Simulation summary

| compound | symmetry | case | method | calculated band gap [eV] | observed |
|---|---|---|---|---|---|
| InGa3N2As2 | R3m | - | hybrid DFT (HSE06) | 0.0 | - |
| uranium trioxide (UO3) | P4/mbm, #127 | - | hybrid DFT (HSE06) | 3.7 | UO3 (phase not stated): band gap 2.3 eV |
| InZrHfMg | Pmma, #51 | (1+1) SL | hybrid DFT (HSE06) | 0.0 | - |
| Au4Ru2Sc3Zr3 | I4/mmm, #139 | - | DFT (r2SCAN) | 0.0 | - |
| Sn3NaK3Se8 | P4/nbm, #125 | geometry from r2SCAN plus rVV10 nonlocal correlation | hybrid DFT (HSE06) | 2.4 | Sn3NaK3Se8 (tetragonal): band gap 2.2 eV |
| Mn2Ge | I4/mmm, #139 | - | DFT (r2SCAN) | 0.0 | - |
| ordered SnTe0.5S0.5 | P21/m, #11 | - | HSE06 with spin-orbit coupling | 0.8 | - |
| ordered Mg0.5Zn0.5O | R3m, #160 | at p = 4 GPa | CAM-B3LYP | 6.7 | Mg0.5Zn0.5O (alloy): band gap 4.5 eV (film, metastable solid solution) |
| indium (In) | P4132, #213 | - | DFT (r2SCAN) | 0.0 | In (I4/mmm): band gap 0 eV (a metal, no gap) |
| NbHf2Si2 | P4/mbm, #127 | - | DFT (r2SCAN) | 0.0 | - |
| scheelite-type LuVO4 | I41/a | - | hybrid DFT (HSE06) | 4.3 | LuVO4 (I41/amd): band gap 3.76 eV (optical absorption) |
| TiPb3O4 | Cm, #8 | - | r²SCAN+U+rVV10 | 0.0 | - |